compound & space group & system & method & remark & calculated bandgap energy [eV] & measured \\
\hline
delafossite AgAlO₂ & R-3m, No. 166 & - & HSE06 & - & 2.8 & band gap 3.2 eV (3-layer polytype, powder, diffuse reflectance) \\
rhombohedral InSbSe₂ & R-3m, No. 166 & - & HSE06 & - & 0.0 & - \\
trigonal NaLiPaCl₆ & P-31c, No. 163 & - & r2SCAN+rVV10 & - & 1.3 & - \\
hexagonal Cr₃Fe₃GeAs₂ & P-62m, No. 189 & - & HSE06 & - & 0.0 & - \\
rhombohedral MgSiF₆ & R-3, No. 148 & - & HSE06 & - & 10.4 & - \\
cubic Sr₂MnHfO₆ & Fm-3m, No. 225 & - & HSE06 & - & 3.5 & - \\
trigonal LiTlZrCl₆ & P-31c, No. 163 & - & HSE06 & - & 3.8 & - \\
trigonal Mg₆TeS₅ & P31m, No. 157 & - & HSE06 & - & 4.0 & - \\
orthorhombic Tl₂VBr₂Cl₄ & Immm, No. 71 & - & HSE06 & - & 1.6 & - \\
tetragonal YOs₂GeAs & I4mm, No. 107 & - & HSE06 & - & 0.0 & - \\
monoclinic HfVS₂Se₂ & C2/m, No. 12 & - & PBEsol+DMFT & - & 0.0 & - \\
tetragonal ordered Mg₀.₂₅Cd₀.₂₅Zn₀.₅Te & I-42m, No. 121 & - & HSE06 & - & 2.2 & - \\
rhombohedral Sc₃S₂ & R-3m, No. 166 & +2.4% uniaxial strain along [0001], other dimensions held & HSE06 & - & 0.0 & - \\
VSeBr & P21/m & at 4 GPa & LDA & doubtful: it relaxed to a cell whose proportions differ from the given one's by over 8% & 0.0 & - \\
orthorhombic Ba₂CaCu₄O₈ & Cmmm, No. 65 & - & HSE06 & - & 0.0 & - \\
orthorhombic InGaS₃ & Cmc2₁, No. 36 & +1.5% biaxial strain in the (010) plane, other dimensions held & HSE12+SOC & - & 2.9 & unstrained InGaS3 (P61): band gap 2.73 eV (imaging spectroscopic ellipsometry) \\